| Crystal | Symmetry | Case | experiment | Method | Remark | Result |
|---|---|---|---|---|---|---|
| NaO3 | P21 | at 10 GPa | - | DFT (r2SCAN) | - | calculated electronic band gap 0.0 eV |
| Sr3Ge2 | P4/mbm | - | - | DFT (r2SCAN) | - | energy above the convex hull 90 meV per atom; cohesive energy (E_coh) 3.22 eV per atom; D_calc 4.20 g cm⁻³ |
| chromium triiodide (CrI3) | R-3 | - | - | r2SCAN+U+rVV10 | - | mean Bader charge on chromium atoms 1.24 e; mean Bader charge on iodine atoms -0.41 e |
| Co3Fe2Mn | C2/m | - | - | DFT (r2SCAN) | - | density of states within about 0.2 eV of the Fermi energy 0.427 states/eV per atom; spin polarization ratio near the Fermi energy -35.99 %; maximum spin magnetic moment on a single atom 3.318 Bohr magnetons |
| CaAgAl6 | P4/mmm | neutral Ag-on-Ca antisite, 32-atom cell, from the pure elements | - | r2SCAN+rVV10 | - | defect formation enthalpy ΔHf 3.0 eV |
| Bi2CdSr | I4/mmm | - | - | r2SCAN + SOC | The undoped crystal's own electrons and holes change the coefficient by 10 μV/K or more up to 10²⁰ per cm³ at 300 K, up to 10²¹ at 600 K and up to 10²¹ at 900 K, and the second set's often at heavier doping and lower temperature too. Those values, of which some even have their sign reversed, hang on the overlap, and on giving electrons and holes the same relaxation time. r2SCAN can close a real gap. HSE06 gives these bands no gap | Seebeck coefficient S of the undoped material at 300 K -90 μV K⁻¹; Seebeck coefficient S of the undoped material at 600 K -85 μV K⁻¹; Seebeck coefficient S of the undoped material at 900 K -75 μV K⁻¹ |
| GaSb3Zr2 | P-4m2 | - | - | DFT (r2SCAN) | - | mean Bader charge on zirconium atoms 1.44 e; mean Bader charge on gallium atoms -0.33 e; mean Bader charge on antimony atoms -0.85 e |
| Ba3Fe2Ge4O14 | C2 | - | - | r2SCAN+U | - | calculated electronic band gap 2.7 eV |
| CoCs2F6K | Immm | - | - | hybrid DFT (HSE06) | - | calculated minimum direct energy gap 4.16 eV |
| O3SrZn2 | Cmmm | - | - | DFT (r2SCAN) | - | formation energy -1.9 eV per atom |
| Mg3B7O13S | I-4c2 | - | - | DFT (r2SCAN) | - | opposite-spin valence band edge below the VBM 0.24 eV; opposite-spin conduction band edge above the CBM 5.61 eV |
| ε-Bi2O3 | Pccn | interstitial Ni | - | the study of a defect (r2SCAN, against HSE06's band edges) | - | defect formation energy (DFE) with EF at the center of the band gap, under defect-favoring growth conditions 0.50 eV; formation energy of the interstitial with the Fermi level at midgap, referenced to the pure element 0.30 eV |
| Ag2AsBS4 | Pmn21 | - | - | DFT (r2SCAN) | - | electron DOS mass mde 2.1 m_e; Nc at 300 K 7.4e+19 cm⁻³; energy of the next conduction band above the lowest one 0.06 eV; effective mass of holes 0.97 m_e; hole DOS mass mdh 2.6 m_e; effective valence band density of states (300 K) 1e+20 cm⁻³ |
| Hf4Fe2Ga5 | P2/m | - | - | DFT (r2SCAN) | - | mean-field estimate of the ordering temperature 496 K; Curie–Weiss temperature 496 K; bandwidth of spin-wave excitations 654 meV |
| Cl5MnNp | C2/c | - | - | r2SCAN+U+rVV10 | - | energy above the convex hull 151 meV per atom; D_calc 3.59 g cm⁻³; E_form (SOC) -1.914 eV per atom |
| cadmium titanate (CdTiO3) | Pmc21 | - | CdTiO3 (Pnma): band gap 2.8 eV (powder, diffuse reflectance) | DD-RSH-CAM | - | calculated widest gap in the density of states around EF 4.891 eV; calculated HOMO-LUMO energy gap ΔEHL 4.891 eV |